Computed values

[r2SCAN+rVV10] SrPbO2 in Cm, no. 8: volume = 17.3 Å³ per atom
[GGA-PBE] ordered AlSe0.5S0.5 in Pmn21, no. 31: formation energy = -0.74 eV per atom
[PBEsol with Hubbard-I f levels] CeNiSn in Pnma, no. 62: calculated gap in the Hubbard-I limit, where it is zero or a 4f level sets it = 0.0 eV
[GGA-PBEsol] B2 YIn in Pm-3m: bulk modulus = 64 GPa
[r²SCAN] RbAlF4 in I4/mcm: density = 3.81 g/cm³, cohesive energy = 4.96 eV/atom
[GGA-PBEsol] CuPt in P-6m2, no. 187: lowest optical phonon at the zone centre (negative if imaginary) = 98.51 cm⁻¹, resistivity from phonons at 300 K (in the basal plane) = 3.517 μΩ cm, resistivity from phonons at 300 K (along c) = 7.162 μΩ cm, electron-phonon coupling constant λ = 0.178, electrons' mean free path at 300 K = 19.88 nm
[PW91] AlB2-type ZrB2 in P6/mmm: volume = 10.2 Å³ per atom [measured: volume 10.18 Å³/atom (diffraction)]
[r²SCAN] Li9BN4 in C2/m, no. 12: density = 1.60 g/cm³, energy above competing phases = 34 meV/atom, cohesive energy = 3.46 eV/atom
[r²SCAN] ZnIn3AsSe4 in P1, no. 1: formation energy = -0.67 eV per atom
[HSE] tetragonal double perovskite Sr2GaSbO6: calculated least direct gap = 3.24 eV
[optB88-vdW] GeBiInTe4 in R3m, no. 160, isolated sheet, number of layers: 2: cleavage energy = 0.40 J/m²
[r²SCAN] hexagonal Dy(OH)3 in P63/m: formation energy = -2.12 eV per atom
[VASP (PBEsol with hybrid band edges)] GaAs, doped with 10^17.4 cm⁻³ Zn, grown at 600 °C with anion share 0.38 and 10^−1 bar of hydrogen, annealed at 400 °C (remark: in holes, at the solubility limit): log10 of the doping limit per cm³ = 19.23
[GGA-PBE] ScIn2GaO6 in P-6m2, no. 187: static dielectric constant = 15.3
[r²SCAN] Lu2CuMnO5 in Pmn21: volume = 13.0 Å³ per atom
[LDA (VWN)] Pt6SbAs in I4mm, 1 + 1 superlattice: density of states within about 0.4 eV of the Fermi level = 0.487 states/eV per atom
[r²SCAN] CdZn4Se5 in I-4m2 (remark: without LO-TO splitting): highest zone-center phonon frequency = 236 cm⁻¹
[r²SCAN] Sn2GeSi in P-4m2, +1.2% biaxial strain in the (001) plane: volume = 28.3 Å³ per atom
[r²SCAN] NaCuO in I4/mmm, no. 139: density = 3.81 g/cm³, energy above competing phases = -50 meV/atom, cohesive energy = 3.71 eV/atom
[r²SCAN] Ba2Ag2NiO2Se2 in I4/mmm, no. 139: largest atomic moment = 1.54 μB, magnetisation = 0.00 T, lead of parallel spins over the best other order = -102 meV per magnetic atom
[PET-OMAD-S (machine-learned potential)] Na2Te in Fm-3m: volume = 31.8 Å³ per atom [measured: volume 32.42 Å³/atom (diffraction)]
[GGA-PBE] YGaN2 in P3m1, no. 156, -2% (0001) biaxial strain: volume = 14.8 Å³ per atom
[r²SCAN] Na2Ta3Se9 in Amm2, no. 38: net magnetic moment = 0.00 μB per atom
[r²SCAN] Bi2Sn2Te5 in P-3m1, no. 164: volume = 34.7 Å³ per atom
[HSE] KBeAs in C2/m: volume = 24.7 Å³ per atom
[r2SCAN+rVV10] K2GeTe3 in C2/m, no. 12: volume = 38.4 Å³ per atom
[GGA-PBEsol] B2 ScAg in Pm-3m, no. 221, at 5 GPa: volume = 18.4 Å³ per atom [measured: ScAg (Pm-3m) at ambient pressure: volume 19.86 Å³/atom (diffraction)]
[GGA-PBEsol] Zr2TiC3 in I4/mmm, no. 139: density of states within about 0.2 eV of the Fermi level = 0.140 states/eV per atom, shear modulus (Hill average) = 170.5 GPa, Young's modulus (Hill average) = 413.1 GPa, elastic constant C11 = 464.0 GPa, elastic constant C12 = 143.0 GPa, elastic constant C13 = 106.5 GPa
[strained cells' stresses (r2SCAN+rVV10)] LuCuTe2 in P3m1, no. 156, temperature: 600, bands: hse06, carriers: electrons, doping: 20: longitudinal modulus, as AMSET was given it = 95 GPa
[LDA] cubic SrF2, -2.4% (001) biaxial strain: energy relative to the unstrained cell = 8.368 meV/atom, mean in-plane stress, positive in tension = -3.730 GPa
[PET-OMAD-S+D3(BJ) (machine-learned potential)] As2O3 in P21/c, no. 14, isolated sheet, 1-layer-thick film (remark: doubtful): cleavage energy = 0.43 J/m²
[r²SCAN] Mo3ZrN4 in P-6m2, no. 187: bulk modulus = 323 GPa